Simulation summary

Within r²SCAN, Fe₃Nb₂Zr₁₄ (P6/mmm) (remark: the magnetic order is undecided) is found to have a magnetic moment of 0.00 μB/atom.
Within r2SCAN+rVV10, InFr₂Br₅ (P4/mmm) is found to have a magnetic moment of 0.00 μB/atom.
KZnCO₃F (P-6c2) was studied in r²SCAN, where its density equals 3.36 g/cm³, its energy above competing phases equals -34 meV/atom and its cohesive energy equals 4.77 eV/atom.
CdCl₂ (R-3m) was studied in r2SCAN+rVV10, where its electron effective mass equals 0.39 m_e.
Within r2SCAN+rVV10, RbTaS3 (P63mc) is found to have a density of 4.67 g/cm³, an energy above competing phases of 18 meV/atom and a cohesive energy of 4.99 eV/atom.
CoF₄ (Fdd2) was studied in r2SCAN+U, where its density equals 3.84 g/cm³ and its energy above competing phases equals 57 meV/atom.
NaKRb (Imma) was studied in r2SCAN+rVV10, where its volume equals 67.0 Å³/atom.
A two-dimensional crystal of ZnSnSe₂ (R3m) (3 layers) was studied in MACE-MPA-0+D3(BJ) (machine-learned potential), where its cleavage energy equals 0.41 J/m2.
Re₂TaZr (Fm-3m) was studied in r²SCAN, where its density equals 15.83 g/cm³, its cohesive energy equals 7.56 eV/atom and its states at Fermi level equals 0.56 per eV per atom.
Within PBE, Sb₃B₅O₁₂ (Cm) is found to have a magnetic moment of 0.00 μB/atom.
Within r²SCAN, InAs: the InAs(110) surface with 1 O and 2 S added, structure cac899 is found to have an energy from the start of -0.10 eV.
In (I4/mmm) was studied in r²SCAN, where its density of states within about 0.2 eV of the Fermi level equals 0.430 states/eV per atom, its mean Fermi velocity equals 15.73 10⁵ m/s, its Drude plasma energy (mean over directions) equals 10.92 eV, its Drude plasma energy (in the basal plane) equals 11.14 eV, its Drude plasma energy (along c) equals 10.45 eV and its resistivity times mean free path, ρλ (mean over directions) equals 6.941 10⁻¹⁶ Ω m². In the lab, it shows a plasma energy of 10.9 eV (unrestricted Drude plus two-Lorentz fit).